First-principles data

C on the N site in AlN (space group P42/mnm) was studied in r2SCAN with HSE06 band edges (remark: further charges may be stable), where its (1+/0) thermodynamic transition level above the valence band edge equals 0.85 eV, its (1+/0) thermodynamic transition level below the conduction band edge equals 4.35 eV, its (0/1−) thermodynamic transition level above the valence band edge equals 2.02 eV and its (0/1−) thermodynamic transition level below the conduction band edge equals 3.18 eV. RaAg2O4 (space group I41/a) was studied in r²SCAN, where its average QTAIM atomic volume of Ag equals 15.3 Å³, its average QTAIM atomic volume of Ra equals 26.7 Å³ and its average QTAIM atomic volume of O equals 13.3 Å³. Within r2SCAN+rVV10, LaY4Te5 (space group Immm) is found to have a plasma frequency of 5.06 eV, a vF,rms of 6.99 ×10⁵ m/s, a ρ0λ product of 14.2 ×10⁻¹⁶ Ω m², a smallest principal plasma frequency of 4.59 eV, a ħω_p (max) of 5.39 eV and a figure of merit ρλ along the optimal transport axis of 12.6 ×10⁻¹⁶ Ω m². ScO2 (space group C2/m) was studied in r²SCAN, where its ΔEf equals -3.1 eV atom⁻¹. Within SevenNet-0 (machine-learned potential), SrRuP (space group P4/nmm) (-2.4% biaxial strain in the (001) plane, other dimensions held) is found to have an E_strained − E_unstrained of 18.04 meV atom⁻¹ and an average of the two in-plane principal stresses (tension taken as positive) of -5.137 GPa. Y2InGa3O9 (space group P63cm) (temperature: 300) was studied in r²SCAN, where its highest principal lattice thermal conductivity (LTC) at 300 K from an r2SCAN phonon BTE calculation equals 12.98 W/(m K), its directionally averaged lattice thermal conductivity κl at 300 K for a monoisotopic composition (Peierls–Boltzmann equation, r2SCAN) equals 10.66 W/(m K), its Γ_4ph/Γ_total of heat-carrying phonons at 300 K (r2SCAN, BTE) equals 3.7 %, its Λ50 at 300 K (phonon BTE, r2SCAN) equals 72.5 nm, its lattice thermal conductivity along the a axis at 300 K from the Boltzmann transport equation with r2SCAN equals 9.28 W/(m K) and its r2SCAN lattice thermal conductivity κL in the b direction at 300 K from the phonon Boltzmann equation equals 9.28 W/(m K). monoclinic KClO3 (space group P21/m) was studied in PBE0, where its cell volume per atom equals 18 Å3/atom. As measured, KClO3 (P21/m) has a volume of 17.05 Å³/atom (diffraction). Within r2SCAN+rVV10, WTi2S2Se2Te2 (space group P3m1) (on the lattice of WMo2S2Se2Te2) is found to have a density of electronic states g(E) within roughly 0.4 eV on either side of the Fermi level of 0.534 states/eV per atom.